Simulation summary

Q: What does r2SCAN give for a film of Mo₂N on ZnTe(110)?
A: The areal energy density of the interface is 0.99 J m-2.

Q: What does r2SCAN give for LiAlN (space group P3̄m1, no. 164)?
A: The formation energy from the elements is -0.88 eV/atom.

Task: estimate the r2SCAN result for Ni₃RuPt (space group P1̄, no. 2).
Answer: principal component of the electric field gradient at the ruthenium site 3.43 ×10²¹ V/m², magnitude of CQ(Ru) 38.2 MHz and max. NQR freq. (Ru) 11.1 MHz

Task: estimate the r²SCAN+rVV10 result for HfSeS (space group C2/m, no. 12).
Answer: density of states effective mass of holes 0.56 m₀, VB effective density of states at room temperature 1e+19 cm^-3 and energy offset between the first and second valence bands 0.11 eV

Q: What does r2SCAN give for ZnInON (space group Pmc2₁, no. 26)?
A: The a-axis lattice thermal conductivity at room temperature (r2SCAN, phonon BTE) is 34.48 W/m-K, the lattice contribution to the thermal conductivity along b at room temperature (Boltzmann transport, r2SCAN meta-GGA) is 23.37 W/m-K, the c-axis κ_lat at room temperature from first-principles Boltzmann transport (r²SCAN) is 25.02 W/m-K, the r2SCAN BTE mean free path Λ50 at 50% thermal conductivity accumulation at room temperature is 128.8 nm, the isotopically pure average lattice thermal conductivity at room temperature (r2SCAN, BTE) is 28.50 W/m-K and the 4ph scattering rate Γ_4ph normalised by the total rate for heat-carrying modes at room temperature (BTE with r2SCAN force constants) is 7.6 %.

Q: What does HSE06 give for AmBrF (space group P4/nmm, no. 129)?
A: The calculated band-gap energy is 2.46 eV.

Q: What does PBEsol give for In₄BiAs₂Sb (space group C2, no. 5)?
A: The energy relative to the P4̄m2 ordering is 0.574 meV atom⁻¹.

Task: estimate the r2SCAN result for Yb (space group Im3̄m, no. 229).
Answer: mean atomic volume 33.7 Å3/atom
Measurements on Yb (Fm-3m) find a volume of 41.28 Å³/atom (diffraction).